At the HSE06+D3 level, monoclinic lanthanum(III) phosphate (LaPO4) (P21/c) shows a theoretical least direct gap of 7.77 eV. Experimentally, LaPO4 (P21/c) has an optical gap of 8.0 eV (host exciton creation energy near 10 K).

At the HSE06 level, triclinic C12H14N2O6P2Zn (P-1) shows a theoretical least direct gap of 4.05 eV and a theoretical band gap with spin-orbit coupling of 4.03 eV.

According to r²SCAN+rVV10, trigonal magnesium scandium telluride (Mg2Sc2Te5) (P-3m1) has a theoretical least direct gap of 1.39 eV.

At the HSE06 level, monoclinic copper magnesium bromide (CuMgBr4) (C2/m) shows a theoretical least direct gap of 1.63 eV.

At the HSE06 level, triclinic C10H20MgO12 (P-1) shows a theoretical least direct gap of 4.25 eV and a theoretical band gap with spin-orbit coupling of 4.25 eV.

According to GW (G0W0@r²SCAN), tetragonal SnGeSi2 (I-42d) has a theoretical least direct gap of 1.32 eV, a quasiparticle weight at valence top of 0.77, a quasiparticle weight at conduction bottom of 0.78, a theoretical band gap with spin-orbit coupling of 1.08 eV and a theoretical least direct gap with spin-orbit coupling of 1.25 eV.

At the HSE06 level, monoclinic C8H8ClNO2 (P21) shows a theoretical least direct gap of 3.59 eV and a theoretical band gap with spin-orbit coupling of 3.40 eV.

At the HSE06 level, cubic mercury niobium oxide (Hg2Nb2O7) (Fd-3m) shows a theoretical least direct gap of 2.63 eV, a theoretical band gap with spin-orbit coupling of 1.97 eV and a theoretical least direct gap with spin-orbit coupling of 2.59 eV. When it is measured, the band gap is 1.8 eV.

According to HSE06, ZnIn2GeN4 (I-42m) has a theoretical least direct gap of 1.54 eV.

At the r²SCAN+rVV10 level, trigonal thallium bismuth cadmium bromide (TlBiCdBr6) (P-31c) shows a theoretical least direct gap of 3.27 eV and a theoretical band gap with spin-orbit coupling of 2.22 eV.

According to HSE06, triclinic C26H10F8 (P-1) has a theoretical least direct gap of 3.19 eV and a theoretical band gap with spin-orbit coupling of 3.17 eV.

According to HSE06, rhombohedral RbCr(CO3)2 (R-3) has a theoretical least direct gap of 4.77 eV.

At the HSE06 level, double perovskite Sr2CaOsO6 shows a theoretical least direct gap of 1.35 eV.

According to HSE06, trigonal AgNb(AsO4)2 (P-3m1) has a theoretical least direct gap of 4.08 eV and a theoretical band gap with spin-orbit coupling of 3.81 eV.

At the r²SCANh level, Hg2GeTe4 (I-4) shows a theoretical least direct gap of 0.92 eV, a theoretical band gap with spin-orbit coupling of 0.65 eV, a density of 6.99 g/cm³ and an energy above competing phases of -10 meV/atom. In the lab, Hg2GeTe4 (I-4) shows a band gap of 0.4 eV (polycrystal, Goldsmid-Sharp estimate from the measured Seebeck maximum).

According to r²SCAN+rVV10, hexagonal Li2Ba2SbP (P-6m2) has a theoretical least direct gap of 1.15 eV and a theoretical band gap with spin-orbit coupling of 0.92 eV.

According to HSE06, monoclinic potassium indium bromide (K3In4Br8) (C2/m) has a theoretical least direct gap of 0.94 eV.

At the HSE06, corrected for spin-orbit coupling level, orthorhombic bismuthyl iodate (BiO(IO3)) (Pca21) shows a theoretical least direct gap of 3.73 eV.

According to HSE06, TlTaF8 (C2/c) has a theoretical least direct gap of 4.31 eV and a theoretical band gap with spin-orbit coupling of 4.27 eV.

According to an optimally tuned hybrid with spin-orbit coupling, zinc-blende indium monophosphide (F-43m) (on the r2SCAN+rVV10 structure) has a theoretical least direct gap of 1.39 eV. As measured, InP (F-43m) has a band gap of 1.35 eV (300 K).

According to HSE06, triclinic RbCoAsF6 (P1) has a theoretical least direct gap of 5.03 eV.

According to HSEsol, GaAlSb2 (P-4m2) has a theoretical least direct gap of 1.24 eV, a theoretical band gap with spin-orbit coupling of 0.82 eV, a density of 4.97 g/cm³ and an energy above competing phases of 4 meV/atom.

At the r²SCAN+U level, monoclinic CoWO3(BO3) (C2/m) shows a theoretical least direct gap of 1.24 eV.

According to HSE06, perovskite gadolinium scandium oxide has a theoretical least direct gap of 6.22 eV, a theoretical band gap with spin-orbit coupling of 6.19 eV, a density of 6.65 g/cm³ and an energy above competing phases of 8 meV/atom. Experiment gives it a density of 6.638 g/cm³ (perovskite, from unit-cell volume).

According to r2SCAN, orthorhombic praseodymium bismuth oxide (Pr3BiO7) (Cmcm) (remark: 4f levels left out) has a theoretical least direct gap of 1.92 eV, a theoretical band gap with spin-orbit coupling of 1.70 eV and a theoretical least direct gap with spin-orbit coupling of 1.93 eV.

At the HSE06 level, triclinic actinium silver iridium oxide (Ac2AgIrO8) (P-1) shows a theoretical least direct gap of 1.20 eV.

According to HSE06, triclinic CoMnB2O5 (P-1) has a theoretical least direct gap of 4.37 eV.

At the r²SCAN+U level, orthorhombic copper zinc gold oxide (CuZnAuO4) (Imma) shows a theoretical least direct gap of 0.69 eV, a theoretical band gap with spin-orbit coupling of 0.16 eV and a theoretical least direct gap with spin-orbit coupling of 0.64 eV.

According to HSE06, Cs2K3NiAs2 (P63/mmc) has a theoretical least direct gap of 0.88 eV.

According to HSE06, zinc-blende ruthenium monocarbide has a theoretical least direct gap of 1.78 eV, a density of 8.23 g/cm³ and an energy above competing phases of 373 meV/atom.

At the HSE06 level, tetragonal YGe2NbO8 (I-4m2) shows a theoretical least direct gap of 4.76 eV and a theoretical band gap with spin-orbit coupling of 4.54 eV.

According to HSE06, trigonal thallium indium chromium oxide (TlInCr2O8) (P-3m1) has a theoretical least direct gap of 4.09 eV, a theoretical band gap with spin-orbit coupling of 4.02 eV and a theoretical least direct gap with spin-orbit coupling of 4.08 eV.